First-principles data

Calculations on orthorhombic SrPbO₃ [Pnma] with hybrid DFT (HSE06) yield a calculated energy gap of 1.41 eV. In experiments on it, the band gap is 1.76 eV (optical).